{"compound": "Mo2SeS3", "space_group": "P-6m2", "method": "hybrid DFT (HSE06)", "calculated lowest direct bandgap [eV]": 1.26, "calculated Eg^SOC [eV]": 1.22, "experiment": "Mo2SeS3 (alloy, P63/mmc): optical gap 1.79 eV (1 layer, photoluminescence)"}
{"compound": "InLiS2", "space_group": "Pna21", "system": "using the r²SCAN-relaxed structure", "method": "G0W0 from r²SCAN", "calculated lowest direct bandgap [eV]": 3.94, "experiment": "band gap 3.56 eV (295 K, optical transmittance)"}